DFT results

| Formula | Space group | Method | Remark | Formation energy [eV per atom] | experiment |
|---|---|---|---|---|---|
| half-Heusler BiCuMg | - | DFT (LDA) | - | -0.14 | - |
| CoNaRbO₃ | No. 15 | r²SCAN+U | - | -1.39 | - |
| BiBO₃ | No. 33 | DFT (r2SCAN) | - | -1.95 | - |
| LiBH₄ | No. 36 | DFT (r2SCAN) | - | -0.34 | LiBH4 (Pnma): formation enthalpy -46.37 kcal/mol (298 K) |
| chalcostibite CuSbS₂ | - | r²SCAN+rVV10 | - | -0.33 | formation enthalpy -126.9 kJ/mol (powder, 298 K, EMF with a Cu+ solid electrolyte) |
| YbCuSiH | P4/nmm | DFT (PBE) | - | -0.47 | - |
| CrFeI₂F₂ | No. 53 | r²SCAN+U | - | -1.51 | - |
| InPbSbSe₃ | No. 156 | r²SCAN+rVV10 | - | -0.42 | - |
| Cu₃NaTe₂ | No. 166 | hybrid DFT (HSE06) | - | -0.40 | - |
| BaNaPo₃ | No. 63 | r²SCAN+rVV10 | - | -0.96 | - |
| InAl2P2As | I-4m2 | DFT (PBEsol) | - | -0.40 | - |
| TlAu3S2 | P-3m1 | hybrid DFT (HSE06) | - | -0.19 | - |
| Rb2WO4 | Fd-3m | DFT (PBE) | - | -2.15 | - |
| Zn₂MgLi₂ | No. 92 | DFT (r2SCAN) | - | -0.11 | - |
| VTi₃O₈ | No. 10 | DFT (PBE) | - | -2.85 | - |
| TaB | No. 62 | DFT (PBEsol) | - | -0.87 | - |
| InY₃N₄ | No. 12 | DFT (PBEsol) | doubtful: it includes the strain energy of another functional's geometry | -1.34 | - |
| In₂GeS₂ | No. 166 | r²SCAN+rVV10 | - | -0.55 | - |
| Ta₂CaO₆ | No. 26 | DFT (PBE) | - | -2.99 | - |
| ScTi3Fe8 | P3m1 | DFT (r2SCAN) | - | -0.20 | - |
| Bi₂PbNa | No. 123 | r²SCAN+rVV10 | - | -0.17 | - |
| VNbN2 | P-6m2 | AM05 | - | -1.22 | - |
| Ta2NbCN2 | Amm2 | DFT (PBEsol) | - | -1.01 | - |
| Cd₂Li₃Cl₇ | No. 2 | r²SCAN+rVV10 | - | -1.75 | - |
| β-Li2ZrCl6 | C2/m | DFT (r2SCAN) | - | -2.11 | - |
| WSe₂O₇ | No. 1 | r²SCAN+rVV10 | - | -1.32 | - |
| ScBr₃Cl₆ | No. 148 | r²SCAN+rVV10 | - | -1.00 | - |
| BaGe | Cmcm | DFT (PBE) | - | -0.62 | - |
| WTl₂O₄ | No. 139 | hybrid DFT (HSE06) | - | -1.48 | WTl2O4 (phase not stated): formation enthalpy -1159 kJ/mol (298 K) |
| Ta₂HfLaN₅ | No. 63 | DFT (PBE) | - | -1.34 | - |
| Na2Ga2SnS6 | I-42d | r²SCAN+rVV10 | - | -0.93 | - |
| WTeS | No. 160 | r²SCAN+D4 | - | -0.44 | - |